Calculated properties

RhMgSrBa (R3m, no. 160) was studied in r2SCAN+rVV10, where its resistivity times mean free path along worst axis equals 29.8 ×10⁻¹⁶ Ω m² and its spin polarisation of current equals -8 %.

MgV₄O₂₀P₄ (P1, no. 1) was studied in HSE06 hybrid DFT, where its sizes of the largest moments within atomic spheres (V) equals 0.74 μB.

Within r2SCAN+rVV10, OsRb₂Cl₄F₂ (I4/mmm, no. 139) is found to have a quadrupole coupling size (Cl) of 33.9 MHz, a highest NQR line (Cl) of 17.2 MHz, a field gradient Vzz (F) of 11.8 ×10²¹ V/m² and a field gradient's asymmetry (F) of 0.00.

Within r2SCAN meta-GGA, SnIn₂Pt₉ (P4/mmm, no. 123) is found to have an interband ε2 (3 eV) of 15 and an interband ε2 (5 eV) of 6.9.

Se vacancy in CdBeSe2 (Pna21) (site 4a at 0.11 0.15 0.6, in the growth that favours it most) was studied in r2SCAN with HSE06 band edges, where its formation energy with Fermi level in mid gap equals 1.63 eV.

Ni₂Fe (C2/m, no. 12) was studied in r2SCAN with spin–orbit coupling, where its spin magnetisation equals 1.54 T. In experiments on Ni2Fe (alloy, Fm-3m), the saturation moment per atom is 1.444 μB (2 K, SQUID).

Within r2SCAN meta-GGA, Cr₃GaMn₂Se₈ (R3̄m, no. 166) (T = 600 K) is found to have a median free path (heat carriers) of 51 nm, a median speed (heat carriers) of 2.4 km/s and a median lifetime (heat carriers) of 17 ps.

PtFeTi₂Sb₂ (I4̄2d, no. 122) was studied in r2SCAN meta-GGA, where its rms displacement at 298 K (Sb, c) equals 0.064 Å and its rms displacement at 298 K (Sb, perpendicular to c) equals 0.064 Å.

Within r2SCAN+rVV10, TaI2Br2 (Immm) is found to have an energy above hull of 0.0 meV/atom, a cohesive energy of 3.65 eV/atom, a density of 6.06 g/cm³ and a formation energy with spin-orbit coupling of -0.799 eV/atom.

Zn₂NiSr (R3m, no. 160) was studied in r2SCAN meta-GGA, where its bulk modulus equals 58 GPa.

Within r2SCAN meta-GGA, Y substituting for Ta in Ta2N (P-31m) (1 in 18) is found to have a density of states within about 0.4 eV of the Fermi level of 0.285 states/eV per atom.

ZnNi₃B (Pmma, no. 51) was studied in r2SCAN meta-GGA, where its formation energy equals -0.2 eV/atom.

Within r2SCAN+U, Mg7NiO8 (P4/mmm) is found to have a formation energy of -2.8 eV/atom.

Nb₂ZrGe (Cmcm, no. 63) was studied in r2SCAN meta-GGA, where its interband ε2 (0.5 eV) equals 81, its interband ε2 (0.75 eV) equals 59, its interband ε2 (1 eV) equals 42, its interband ε2 (1.25 eV) equals 35, its interband ε2 (1.5 eV) equals 33 and its interband ε2 (2 eV) equals 22.

Within r2SCAN meta-GGA, Cu₃LiBr₄ (I4̄2m, no. 121) is found to have a mean electron effective mass of 0.28 m_e.

Within r2SCAN+rVV10, MoMn₂ (Fmmm, no. 69) (remark: doubtful) is found to have a net magnetic moment of 1.6 μB/atom.

Within r2SCAN meta-GGA, Fe3Co (P2/m) is found to have a density of 8.20 g/cm³.

Within r2SCAN meta-GGA, Sn₂BaO₃ (C2/c, no. 15) is found to have a volume of 21 Å³/atom.

AlMoTiN (P6̄m2, no. 187) was studied in r2SCAN meta-GGA, where its density of states within about 0.2 eV of the Fermi level equals 0.502 states/eV per atom.

Within r2SCAN meta-GGA, Sn₃Pd₂RhLa₃ (P6̄2m, no. 189) is found to have a plasma frequency of 2.65 eV, a rms Fermi velocity of 4.42 ×10⁵ m/s, a resistivity times mean free path of 32.3 ×10⁻¹⁶ Ω m², a lowest plasma frequency of 2.31 eV, a highest plasma frequency of 3.22 eV and a resistivity times mean free path along best axis of 21.5 ×10⁻¹⁶ Ω m².

Within r2SCAN meta-GGA, HfCdZn4 (F-43m) (no spin) is found to have a volume of 16 Å³/atom.

A Zr-on-Sc substitution in bismuth scandium oxide (R3c, no. 161) (Δμ at the growth limit of lowest defect ΔHf) was studied in r2SCAN with HSE06 band edges (remark: further charges may be stable), where its formation energy with Fermi level in mid gap equals -0.07 eV.

SnGa₄Sb₂Te (I4̄2m, no. 121) was studied in HSE06 hybrid DFT, where its calculated least direct gap equals 0.79 eV.

Ag₄CoFePd₆ (I4/mmm, no. 139) was studied in rVV10 (remark: not the ground state), where its density of states within about 0.4 eV of the Fermi level equals 0.674 states/eV per atom, its spin polarisation near the Fermi level equals -43.14 % and its largest spin moment on one atom equals 3.079 μB.

Within r2SCAN meta-GGA, Sc₂CdS₄ (Fd3̄m, no. 227) (T = 600 K) is found to have a lattice thermal conductivity of 3.2 W/(m K), an isotopically pure lattice thermal conductivity of 3.2 W/(m K), a lattice thermal conductivity in 100 nm grains of 2.2 W/(m K), a lattice thermal diffusivity of 1.8 mm²/s, an isochoric heat capacity of 1.81 MJ/(m³ K) and a heat capacity weighted anharmonic linewidth percent of frequency of 3.5.

Within HSE06 hybrid DFT, CdK₂Rb₂P₂ (R3̄m, no. 166) is found to have a volume of 39 Å³/atom.

IrFe₂Nb (P4/mmm, no. 123) was studied in r2SCAN with spin–orbit coupling, where its orbital moments (spins along c, Fe) equals 0.051 μB and its orbital moments (spins along a, Fe) equals 0.079 μB.

Zr₃La (Cmmm, no. 65) was studied in MACE-MPA-0 (machine-learned potential), where its shear modulus (Hill average) equals 26.88 GPa, its Young's modulus (Hill average) equals 71.75 GPa, its Poisson's ratio (Hill average) equals 0.335, its longitudinal speed of sound in a polycrystal equals 4.015 km/s, its transverse speed of sound in a polycrystal equals 2.002 km/s and its elastic Debye temperature equals 227.1 K.

Cs₂BH₄ (P2₁/m, no. 11) was studied in r2SCAN+rVV10, where its reflectance (450 nm) equals 1 %, its reflectance (550 nm) equals 4 %, its reflectance (633 nm) equals 14 % and its reflectance (650 nm) equals 15 %.

Within r2SCAN meta-GGA, In₄Rh₂Hf₅ (Pbam, no. 55) is found to have a calculated band gap with spin-orbit coupling of 0.00 eV.

Within r2SCAN meta-GGA, Fe₈HfSc₃ (R3m, no. 160) is found to have a log moment slope with log volume of 0.90 and a hydrostatic bulk modulus of 135 GPa.

Within r2SCAN meta-GGA, ordered W₀.₂₅Mo₀.₇₅ (Immm, no. 71) is found to have a states at Fermi level with spin-orbit coupling of 0.49 per eV per atom.